Computed values

Compound, Space group, System, Theory, Remark, Volume [Å³/atom], measured
cubic Li₂CdGe, Fm-3m, -, r2SCAN, -, 16.2, -
monoclinic TiMo, C2/m, -, r2SCAN, -, 15.9, -
tetragonal Sr₂Pd₃Ga₄Al, P-4m2, -, r2SCAN, -, 20.1, -
chalcopyrite GaAlP₂, -, -, PBEsol, -, 20.3, -
monoclinic Y₄AsSb₂Se, P2/m, -, HSE06, -, 26.8, -
trigonal AsTe₂, P-3m1, -, r2SCAN+D4, -, 29.0, -
CrMn2Co, Fm-3m, +2.4% biaxial strain in the (110) plane, PBEsol, doubtful, 11.5, -
monoclinic silicon carbide (SiC), C2/m, -, PBE0, -, 10.7, "SiC (24-layer polytype, R3m): volume 10.37 Å³/atom (diffraction)"
tetragonal Sc₂TiAuN, P4/mmm, -, r2SCAN, -, 15.8, -
monoclinic Ca₂PtRhSi₂, P2₁/m, under biaxial strain of -1.5% in the (001) plane, PBEsol, -, 18.9, -
rhombohedral In₂Al₅P₃As₄, R3m, -, PET-OMat-S (machine-learned potential), -, 23.9, -
L12 Cu₃Al, -, -, PET-OMAD-S (machine-learned potential), -, 12.0, -
monoclinic In₅NAsP₂Sb, Pm, -, PET-OMAD-S (machine-learned potential), -, 25.4, -
trigonal K₂CdSnBi₂, P3m1, -, PBEsol, -, 39.4, -
trigonal HfTaFe₄, P-3m1, -, r2SCAN, -, 13.9, -
orthorhombic Bi₂NiUO₈, Cmmm, -, r2SCAN+U, -, 14.0, -
L12 Pt₃Al, -, under biaxial strain of -3.6% in the (001) plane, PBEsol, -, 14.0, -
monoclinic CoRuSb₆, C2/m, -, r2SCAN, -, 24.3, -
tetragonal Fe₂NiPt₄Cu, P4mm, -, r2SCAN, -, 13.6, -
monoclinic LaAlTa₂O₈, P2/m, -, r2SCAN, -, 12.3, -
tetragonal Pb₄Rh₂Au₂CN, I4/mmm, -, HSE06, -, 20.8, -
Rb3AlF6, I4/m, -, r2SCAN, -, 17.3, -
SrBi5O9, P1, -, r2SCAN+rVV10, -, 17.1, -
hexagonal LuOs₃B₂, P6/mmm, -, r2SCAN, -, 13.1, volume 13.16 Å³/atom (diffraction)
orthorhombic La₂Au₃In, Fmmm, -, r2SCAN, -, 24.9, -
CsSr2SbO5, Immm, -, vdW-DF3-opt1, -, 16.4, -
CaCo(SeO4)2, R-3, -, r2SCAN+U, -, 12.2, -
cubic Ga₇AlSb₈, F-43m, -, r2SCAN+rVV10, -, 28.5, -
ZnS2, Pa-3, -, HSE06, -, 17.7, -
orthorhombic Sc₂Au₃In₅, Cmc2₁, -, r2SCAN, -, 21.6, -
Ca2La2Zn2Al, R3m, 4 + 4 superlattice, PET-OMat-S (machine-learned potential), -, 28.9, -
ZrS2, P63mc, +2.4% uniaxial strain along [0001], PET-OMat-S+D3(BJ) (machine-learned potential), -, 22.5, -